| crystal | space group | experiment | theory | remark | volume [A^3/atom] |
|---|---|---|---|---|---|
| Hf$_3$GaN$_2$ | Immm | - | HSE | - | 14.4 |
| Fe$_2$CoAl | F$\bar{4}$3m | - | r²SCAN | - | 11.6 |
| pekovite (SrSi$_2$B$_2$O$_8$) | - | volume 11.08 Å³/atom (diffraction) | r²SCAN | - | 11.1 |
| GaAl$_2$P$_2$N | Imm2 | - | PET-OMAD-S (machine-learned potential) | - | 16.7 |
| K5CmO5 | C2/m | - | r²SCAN | - | 19.1 |
| Au$_4$SiSb | P$\bar{1}$ | - | r²SCAN | - | 20.4 |
| Nb$_3$Co$_4$Ga$_2$ | P$\bar{3}$m1 | - | r²SCAN | - | 13.7 |
| MgLa2FeSe6 | R-3 | - | r²SCAN | doubtful | 24.5 |
| Cu$_4$Au$_2$Al | I4/mmm | - | r²SCAN | - | 14.7 |
| V$_2$MnPd$_6$ | C2/m | - | GGA-PBEsol | doubtful | 13.9 |
| Mg2Y2Ag3Au | I4mm | - | r²SCAN | - | 20.9 |
| Hf$_6$Ga$_2$B | P4/mmm | - | GGA-PBEsol | - | 18.8 |